## FeIn2SiSe6 (P1)
r2SCAN+rVV10 results
magnetization M: 0.00 μ_B/atom

## VRh3 (Pm-3m), -1.6% biaxial strain in the (001) plane
vdW-DF-C09 results
mean atomic volume: 13.1 Å³/atom
experiment: unstrained VRh3 (Pm-3m): volume 13.66 Å³/atom (diffraction)

## GaPd<sub>6</sub>Sc (Cmmm)
r2SCAN results
ħω_p (intraband, unscreened): 3.83 eV
smallest eigenvalue of the unscreened plasma frequency tensor: 3.35 eV
energy of the lowest plasmon mode: 9.42 eV
solar absorptance of an opaque sample: 41 %
luminous transmittance of a 10 nm thick film: 18 %
hyperbolic bandwidth: 0.00 eV

## C<sub>6</sub>H<sub>4</sub>N<sub>8</sub>O<sub>3</sub> (C2/c)
r2SCAN+rVV10 results
density-of-states mass of conduction electrons: 8.4 mₑ
conduction band effective density of states N<sub>c</sub> at 300 K: 6.1e+20 cm^-3
energy difference between the first and second conduction bands: 0.00 eV
effective mass of holes: 5.7 mₑ
DOS effective mass m*<sub>DOS</sub> (holes): 4.9 mₑ
effective density of states at the valence band edge at 300 K: 2.7e+20 cm^-3

## ZrRuIrAl (F-43m)
r2SCAN results
NN Ru–Al separation: 2.72 Å
NN Zr–Ir separation: 2.72 Å
NN Zr–Ru separation: 2.72 Å

## TlCrP2O7 (P21/c)
r2SCAN+U results
mass-specific isochoric heat capacity at 298 K: 0.420 J g⁻¹ K⁻¹

## bismuth tungstate (Pca2<sub>1</sub>)
PBE results
mean atomic volume: 14.6 Å³/atom
experiment: volume 13.55 Å³/atom (diffraction)

## WTiS<sub>3</sub>Se (P3m1)
rVV10 results
wavenumber of the lowest-lying optical phonon at the Brillouin zone centre (negative if imaginary): 26.10 cm^-1